NaRe2O2F6 (C2/m) by r²SCAN -> sunlight absorbed by an opaque piece 57 %, width of hyperbolic range 3.13 eV, mean interband ε2 from 800 to 2500 nm 0.50
orthorhombic BaVS3 (Cmc21) by r²SCAN (remark: without LO-TO splitting) -> highest zone-center phonon frequency 471 cm-1; vs measured: BaVS3 (P63/mmc): highest zone-centre phonon 366 cm⁻¹ (single crystal, Raman scattering at room temperature)
orthorhombic copper tin sulfide Cu2SnS3 (Cmc21) by r2SCAN + spin-orbit coupling (remark: The undoped crystal's own electrons and holes change the coefficient by 10 μV/K or more up to 10¹⁹ per cm³ at 300 K, up to 10²⁰ at 600 K and up to 10²⁰ at 900 K, and the second set's often at heavier doping and lower temperature too. Those values, of which some even have their sign reversed, hang on the gap, and on giving electrons and holes the same relaxation time. r2SCAN usually makes a gap too narrow. HSE06 gives these bands a gap of 0.70 eV) -> undoped conductivity over relaxation time (c, 300 K) 0.64 ×10¹⁸ per Ω m s, undoped conductivity over relaxation time (c, 600 K) 2.1 ×10¹⁸ per Ω m s, undoped conductivity over relaxation time (c, 900 K) 4.2 ×10¹⁸ per Ω m s
orthorhombic IrPTe (Pbca), v_Te by HSE06 -> transition level above valence band (-1/-2) 1.45 eV, transition level below conduction band (-1/-2) 0.08 eV
cubic Mg4P6ON12 (I-43m) by r²SCAN -> elastic constant (C11) 249 GPa, elastic constant (C12) 108 GPa, elastic constant (C44) 101 GPa
rhombohedral CsV(SO4)2 (R-3) by r2SCAN+U shifted to the HSE06 gap -> onset of direct absorption at 1 per μm 3.50 eV, calculated onset above band gap 0.22 eV, onset of direct absorption at 10 per μm 5.03 eV, direct absorption at 589 nm 0.00 per μm, efficiency of an ideal solar cell 0.5 μm thick by direct absorption 0.9 %
orthorhombic rubidium calcium bromide RbCaBr3 (Pnma) by r2SCAN+rVV10 -> quadrupole coupling size (Ca) 0.265 MHz, highest NQR line (Ca) 0.055 MHz
CdMg4S4Se (I-4m2), -4.5% biaxial strain in the (110) plane, other dimensions held by HLE17 -> calculated smallest direct gap 3.903 eV
Zr4Rh4SbAs3 (P-43m), -1.5% uniaxial strain along [001] by r²SCAN -> hole mass (harmonic mean over directions) 0.350 m_e, energy relative to the unstrained cell 2.099 meV/atom, uniaxial stress, positive in tension -2.294 GPa
Sr2BiSb2 (Immm) by r2SCAN+rVV10 -> absorption of a small sphere in water (400 to 700 nm) 11 μm²/μm³, absorption of a small sphere in water (700 to 1350 nm) 3.9 μm²/μm³
triclinic Se3S5 (P1) by PBEsol+D3(BJ) -> volume 22.5 Å³/atom
Co2ZnAl (P4/mmm) by r²SCAN -> colour CIELAB (L*) 79, colour CIELAB (a*) -1, colour CIELAB (b*) 5, colour CIELAB (C*) 5
hexagonal zirconium aluminum boride ZrAl2B6 (P6/mmm) by r²SCAN -> bulk modulus 209 GPa
antiperovskite Mn3PtN (110) surface (Pm-3m), outermost layer half a plane of Mn, subsurface MnPtN by r²SCAN -> work function 3.62 eV
ScZrIn intermetallic, (100) thin film, thickness ~8 Å, Tl replacing the outermost In atoms by HISS+SOC -> calculated band gap 0.00 eV
monoclinic potassium copper palladium fluoride K3CuPd2F9 (C2/m) by r²SCAN -> electron density of states mass 3.5 m_e, effective density of conduction states at 300 K 1.6e+20 per cm³, distance to the next conduction band of its spin 0.33 eV, hole mass 1.3 m_e, hole density of states mass 2.2 m_e, effective density of valence states at 300 K 8.3e+19 per cm³
BaGeN2 (Cmce) by r²SCAN -> quadrupole coupling size (Ge) 21.8 MHz, highest NQR line (Ge) 3.62 MHz
monoclinic C5H5Br5 (P21/c) by PBEsol0 -> calculated smallest direct gap 5.649 eV
orthorhombic Ba5Si2N6 (P212121), C_N, site 4a: 0.06 0.82 0.39 by r2SCAN with HSE06 band edges -> emission width at 300 K (hole capture at charge -1) 0.40 eV
tetragonal Tl4OF2 (I-42m) by r2SCAN+rVV10 -> field gradient Vzz (F) -0.74 ×10²¹ V/m², field gradient's asymmetry (F) 0.00
monoclinic NbAu6Ag intermetallic (C2/m), uniaxial strain ε = -2.4% along [001] by PBEsol -> volume 17.1 Å³/atom
monoclinic strontium copper hafnium selenide Sr2Cu2HfSe5 (C2/m) by r²SCAN -> elastic constant (C44) 23.8 GPa, elastic constant (C55) 24.9 GPa, elastic constant (C66) 37.1 GPa, elastic constant (C15) 1.0 GPa, elastic constant (C25) 1.6 GPa, elastic constant (C35) -0.4 GPa
rhombohedral Cs3Ag3Bi2 intermetallic (R-3m) by HSE06 -> calculated least direct gap 1.87 eV, calculated band gap with spin-orbit coupling 1.35 eV, calculated least direct gap with spin-orbit coupling 1.68 eV
ScZr2Ge2 (P4/mbm) by r²SCAN -> magnetisation 0.10 T, spin polarisation at Fermi level 24 %
rhombohedral potassium thallium indium bromide K3Tl4InBr8 (R-3m) by r2SCAN+rVV10 -> quadrupole coupling size (In) 3.40 MHz, highest NQR line (In) 0.567 MHz
monoclinic RhPd5Pt4 intermetallic (C2/m) by r²SCAN -> elastic constant (C46) -19.9 GPa
monoclinic rubidium chromium chloride RbCrCl3 (100) surface (C2/c), film 12.0 angstroms in thickness by r²SCAN (remark: not the ground state) -> largest spin moment on one atom 3.584 μB
NiSi (001) [Pnma] deposited on Ca3BiN (110) [Pm-3m] by r2SCAN+rVV10 (remark: this method failed a lab check: work of separation) -> work of separation 1.75 J/m²
La3C2 (P-3m1) by HSE06 -> calculated band gap 0.00 eV
monoclinic Sc2Zr8Ir9AuSb10 (Cm) by r2SCAN+rVV10 -> density 10.42 g/cm³, cohesive energy 6.27 eV/atom
monoclinic C6H10BF4N3O2 (P21) by r2SCAN + spin-orbit coupling -> valence spin splitting 0.00 meV, conduction spin splitting 0.00 meV
monoclinic barium silver uranium oxide Ba2AgUO6 (C2/m) by r²SCAN -> volume 16.2 Å³/atom